{"formula": "orthorhombic YAgSe2", "sg": "#19", "xc": "r2SCAN", "remark": "without LO-TO splitting", "ω_max(Γ) [cm^-1]": 226}
{"formula": "hexagonal ordered W0.25Mo0.75S2", "sg": "#187", "xc": "HSE06+D3(BJ)", "remark": "without LO-TO splitting", "ω_max(Γ) [cm^-1]": 505}
{"formula": "4H-silicon carbide", "case": "[0001]–[1-100] shear strain: +1.5%", "xc": "Tersoff (force field)", "remark": "without LO-TO splitting", "ω_max(Γ) [cm^-1]": 981, "experimental value": "unstrained SiC (3-layer polytype, F-43m): highest zone-centre phonon = 795 cm⁻¹ (Raman)"}
{"formula": "Na2CdGeO4", "sg": "I-4", "xc": "r2SCAN", "remark": "without LO-TO splitting", "ω_max(Γ) [cm^-1]": 740}
{"formula": "monoclinic FeCo3Pd3", "sg": "#8", "xc": "PET-OMat-S (machine-learned potential)", "remark": "without LO-TO splitting", "ω_max(Γ) [cm^-1]": 251}
{"formula": "rhombohedral K2Ca2(CO3)3", "sg": "#146", "xc": "r2SCAN", "remark": "without LO-TO splitting", "ω_max(Γ) [cm^-1]": 1496}
{"formula": "hcp aluminum", "xc": "PBEsol", "remark": "without LO-TO splitting", "ω_max(Γ) [cm^-1]": 320}
{"formula": "RbOsF6", "sg": "R-3m", "xc": "MACE-MPA-0 (machine-learned potential)", "remark": "without LO-TO splitting", "ω_max(Γ) [cm^-1]": 635}
{"formula": "Ba2SeH2", "sg": "P-3m1", "case": "at 4 GPa", "xc": "r2SCAN", "remark": "without LO-TO splitting", "ω_max(Γ) [cm^-1]": 829}
{"formula": "stannite Cu2HgSnSe4", "case": "[001]–[110] shear strain: +4.5%", "xc": "GAM", "remark": "without LO-TO splitting", "ω_max(Γ) [cm^-1]": 204}
{"formula": "NiAs-type magnesium selenide", "sg": "#194", "xc": "PBEsol", "remark": "without LO-TO splitting", "ω_max(Γ) [cm^-1]": 370}
{"formula": "tetragonal Ba3Sn2S7", "sg": "#139", "xc": "PBEsol", "remark": "without LO-TO splitting", "ω_max(Γ) [cm^-1]": 349}
{"formula": "rhombohedral Sr2PtAl", "sg": "#160", "xc": "MACE-MPA-0 (machine-learned potential)", "remark": "without LO-TO splitting", "ω_max(Γ) [cm^-1]": 272}
{"formula": "cubic SrMgNiH4", "sg": "#198", "xc": "r2SCAN", "remark": "without LO-TO splitting", "ω_max(Γ) [cm^-1]": 1616}
{"formula": "trigonal ZrTiSnS6", "sg": "#156", "case": "+2% uniaxial deformation along [11-20]", "xc": "rVV10", "remark": "without LO-TO splitting", "ω_max(Γ) [cm^-1]": 343}
{"formula": "monoclinic C2H6Cl2SO", "sg": "#4", "xc": "r²SCAN+D3(BJ)", "remark": "without LO-TO splitting", "ω_max(Γ) [cm^-1]": 3176}
{"formula": "orthorhombic ordered PbS0.25Se0.75", "sg": "#47", "xc": "PET-MAD-S 1.6 (machine-learned potential)", "remark": "without LO-TO splitting", "ω_max(Γ) [cm^-1]": 174}
{"formula": "rhombohedral Ag3TiF7", "sg": "#160", "xc": "PET-MAD-S 1.6 (machine-learned potential)", "remark": "without LO-TO splitting", "ω_max(Γ) [cm^-1]": 544}
{"formula": "monoclinic ScWN3", "sg": "#11", "xc": "r2SCAN", "remark": "without LO-TO splitting", "ω_max(Γ) [cm^-1]": 985}
{"formula": "rhombohedral NaCrSe2", "sg": "#166", "xc": "r2SCAN", "remark": "without LO-TO splitting", "ω_max(Γ) [cm^-1]": 277}
{"formula": "rhombohedral Sr2AsI", "sg": "#166", "case": "+3% uniaxial deformation along [1-100]", "xc": "PBEsol", "remark": "without LO-TO splitting", "ω_max(Γ) [cm^-1]": 152}
{"formula": "tetragonal CuAuAgIn", "sg": "#131", "xc": "SevenNet-0 (machine-learned potential)", "remark": "without LO-TO splitting", "ω_max(Γ) [cm^-1]": 149}
{"formula": "cubic Ti2MoPt", "sg": "#225", "xc": "r2SCAN", "remark": "without LO-TO splitting", "ω_max(Γ) [cm^-1]": 268}
{"formula": "hexagonal Zr6RuCd2", "sg": "#189", "xc": "HSE06", "remark": "without LO-TO splitting", "ω_max(Γ) [cm^-1]": 202}